selenium [No. 152], uniaxial strain ∥ [0001]: -1% by PBE+D3(BJ) -> calculated minimum direct energy gap 0.597 eV; vs lab value: unstrained Se (P3221): smallest direct gap 1.95 eV (at an unstated temperature)
fcc elemental silver, ε_biax = -3% in the (001) plane by EAM (force field) -> atomic volume 16.7 Å^3/atom; vs lab value: unstrained Ag (Fm-3m): volume 16.87 Å³/atom (diffraction)
Sc4PbCBi [I4mm] by r2SCAN with the coupling to phonons -> electronic heat capacity coefficient γ_el (r2SCAN functional) 16.15 mJ/(mol K²)
Cs2MnO3 [No. 63] by r2SCAN+U -> crystallographic density D_x 5.32 g cm⁻³
Al2Pd5U [No. 139] by r²SCAN -> crystallographic density D_x 10.62 g cm⁻³, decomposition energy ΔE_d (compound minus competing phases) 2 meV atom⁻¹, cohesive energy E_c 4.94 eV/atom, N(E_F) 0.62 per eV per atom
GaN2Y [No. 115], ε_biax = -1% in the (001) plane by r²SCAN -> conduction-band effective mass 0.24 mₑ
PtSSe [No. 10] by r²SCAN -> r2SCAN electron-phonon coupling constant λ at a doping of 0.1 electrons per atom 0.52, Allen-Dynes logarithmic average frequency ω_ln for n-type doping of 0.1 carriers per atom, calculated with r2SCAN 15.1 meV, anisotropic T_c at a doping of 0.1 electrons per atom (r2SCAN) 2.3 K, T_c at 0.1 e/atom electron doping (r2SCAN) 2.3 K
mercury gallium telluride [No. 82], constrained to the HgIn2Te4 lattice by PBEsol -> conduction-band effective mass 0.07 mₑ
Pb(BF4)F [Cm] by r²SCAN -> atomic volume 14.1 Å^3/atom
AgSn2Y [No. 140] by r²SCAN -> heat of formation -0.45 eV/atom
CoGeMg [No. 129] by r²SCAN -> crystallographic density D_x 5.69 g cm⁻³, decomposition energy ΔE_d (compound minus competing phases) -1 meV atom⁻¹, cohesive energy E_c 3.65 eV/atom, N(E_F) 0.41 per eV per atom
Bi2Br2O4Te [No. 44] by r2SCAN+rVV10 -> crystallographic density D_x 7.73 g cm⁻³, cohesive energy E_c 3.56 eV/atom
O4PuRb2 [No. 139] by r²SCAN -> crystallographic density D_x 6.13 g cm⁻³, decomposition energy ΔE_d (compound minus competing phases) -58 meV atom⁻¹, cohesive energy E_c 4.76 eV/atom
Zn2SSe [P3m1], +1.6% biaxial strain in the (0001) plane, other dimensions held by PBEsol -> lowest zone-centre optic mode frequency (negative when imaginary) 60.91 1/cm
Cs2F6PdZn [No. 225] by r2SCAN+rVV10 -> crystallographic density D_x 5.87 g cm⁻³, cohesive energy E_c 3.79 eV/atom
Ga2O7Sc2Zn [No. 186] by r²SCAN -> atomic volume 11.2 Å^3/atom
KNbO2 [No. 194] by LDA -> B_0 169 GPa
Na3B2H6(BH4) [Pm] by r²SCAN -> crystallographic density D_x 1.12 g cm⁻³, decomposition energy ΔE_d (compound minus competing phases) 35 meV atom⁻¹, cohesive energy E_c 3.16 eV/atom
Ba2NH [R-3m], -1% biaxial strain in the (0001) plane by r2SCAN+rVV10 -> calculated minimum direct energy gap 1.527 eV
platinum(1 1 0) surface [No. 225], 9.7-Å-thick slab by RPBE+SOC -> near-Fermi-level density of states (DOS, window half-width ≈ 0.2 eV) 1.675 states/eV per atom
CuRuTi2 [No. 99] by PET-OMat-S (machine-learned potential) -> heat of formation -0.20 eV/atom
ScAlGa2N4 [R3m] by optB88-vdW -> orientationally averaged effective hole mass (harmonic average) 0.683 mₑ
rhombohedral AlBiO3 [No. 161] by at 0 K, r2SCAN -> largest component of the clamped Pockels tensor 21.15 pm/V, clamped n³r along the optimal direction 265.6 pm/V, largest clamped electro-optic figure of merit n³r/ε with ε along the field 6.42 pm/V
+0%-strained GaN channel containing indium in plane 2, under an 11 ML aluminum nitride barrier capped with TiC by LDA (remark: planes in order from the GaN) -> minimum rumpling of a nitride plane 0.55 Å